DFT results

Q: What does r2SCAN meta-GGA give for CaMgPN3 (Cc)?
A: The V/N is 12.1 Å³ per atom.

Q: What does PBE+D3 give for indium metal (In) (Cmce)?
A: The V/N is 29.8 Å³ per atom.
Experiment gives In (I4/mmm) a volume of 26.02 Å³/atom (diffraction).

Q: What does DFT (PBEsol) give for Sr$_{2}$TiMnO$_{6}$ (P4/mmm) (+1.6% isotropic strain within the (001) plane) (remark: not the ground state)?
A: The V/N is 11.6 Å³ per atom.

Q: What does PET-MAD-S 1.6 (machine-learned potential) give for spinel cobalt(II,III) sulfide (under uniaxial strain of +1.6% in the [001] direction)?
A: The V/N is 14.2 Å³ per atom.
Experimentally, unstrained Co3S4 (Fd-3m) has a volume of 14.84 Å³/atom (diffraction).

Q: What does DFT (PBE) give for SrAu$_{2}$Al$_{2}$ (P4/nmm)?
A: The V/N is 21.7 Å³ per atom.

Task: estimate the r2SCAN meta-GGA result for K4BaBi2 (R-3m).
Answer: V/N 43.1 Å³ per atom

Q: What does DFT-LDA give for KLiSeO$_{3}$ (Cc)?
A: The V/N is 15.8 Å³ per atom.

Task: estimate the r²SCAN+rVV10 result for indium sesquiselenide (In$_{2}$Se$_{3}$) (I4$_{1}$/amd).
Answer: V/N 27.1 Å³ per atom
In experiments on In2Se3 (R-3m), the volume is 27.85 Å³/atom (diffraction).

Q: What does DFT (PBE) give for Pb$_{4}$TeSe$_{3}$ (Pm-3m)?
A: The V/N is 31.5 Å³ per atom.

Q: What does PW91 give for β-lithium aluminide (Fd-3m) (under uniaxial strain of -3% in the [111] direction)?
A: The V/N is 15.7 Å³ per atom.

Q: What does r2SCAN meta-GGA give for hexagonal rhenium diboride?
A: The V/N is 9.1 Å³ per atom.
When it is measured, the volume is 9.08 Å³/atom (diffraction).

Q: What does r2SCAN meta-GGA give for MnP-type nickel monosilicide (Pnma)?
A: The V/N is 11.9 Å³ per atom.
As measured, NiSi (Pnma) has a volume of 12.10 Å³/atom (diffraction).

Q: What does HSE06 hybrid DFT give for RaBa$_{2}$WO$_{6}$ (I4/m)?
A: The V/N is 17.3 Å³ per atom.

Task: estimate the r2SCAN meta-GGA result for Pt$_{3}$Ge (I4/mcm).
Answer: V/N 15.3 Å³ per atom

Task: estimate the DFT (PBE) result for Rb$_{2}$AuTaSe$_{4}$ (Fddd).
Answer: V/N 34.0 Å³ per atom

Task: estimate the DFT (PBEsol) result for CaPb (P4/mmm).
Answer: V/N 28.7 Å³ per atom

Q: What does r2SCAN meta-GGA give for Ta$_{6}$FeNi$_{2}$ (I4/mcm)?
A: The V/N is 15.4 Å³ per atom.

Task: estimate the r²SCAN+rVV10 result for LiGaH4 (Cmcm).
Answer: V/N 10.4 Å³ per atom

Task: estimate the r²SCAN+rVV10 result for TlSe-type thallium indium selenide.
Answer: V/N 27.9 Å³ per atom
As measured, it has a volume of 27.77 Å³/atom (diffraction).

Q: What does r2SCAN meta-GGA give for SrHgSn2O6 (Pmn21)?
A: The V/N is 12.9 Å³ per atom.

Q: What does PET-MAD-S 1.6 (machine-learned potential) give for ZrTiMo2N4 (Pmm2) (2 + 2 superlattice)?
A: The V/N is 10.3 Å³ per atom.

Q: What does r²SCAN+rVV10 give for CsCdAs (P4/nmm)?
A: The V/N is 30.9 Å³ per atom.

Task: estimate the PBE+D3(BJ) result for MgHgS$_{2}$ (P-4m2) (under uniaxial strain of -2% in the [001] direction).
Answer: V/N 24.3 Å³ per atom

Q: What does HSE06+D3 give for PdPtBr$_{4}$ (P2/c)?
A: The V/N is 26.6 Å³ per atom.

Task: estimate the r2SCAN meta-GGA result for Zn$_{4}$P$_{5}$I (I-4).
Answer: V/N 20.9 Å³ per atom

Task: estimate the PW91 result for HfNb2CN2 (P-3m1).
Answer: V/N 11.3 Å³ per atom

Q: What does HSE06+D3 give for NbSe2Cl2 (P-1)?
A: The V/N is 22.4 Å³ per atom.
Experiment gives it a volume of 23.68 Å³/atom (diffraction).

Q: What does r²SCAN+rVV10 give for Ti6C3O4 (C2/m)?
A: The V/N is 10.2 Å³ per atom.

Q: What does r2SCAN meta-GGA give for rock-salt EuS (Fm-3m)?
A: The V/N is 25.3 Å³ per atom.
As measured, it has a volume of 26.58 Å³/atom (diffraction).

Q: What does DFT (PBEsol) give for rock-salt scandium monophosphide?
A: The V/N is 18.1 Å³ per atom.
When it is measured, the volume is 18.74 Å³/atom (diffraction).

Q: What does r2SCAN meta-GGA give for BaY2BeO5 (I4/mcm)?
A: The V/N is 12.4 Å³ per atom.

Q: What does DFT (PBE) give for EuAsTe (Pnma)?
A: The V/N is 27.6 Å³ per atom.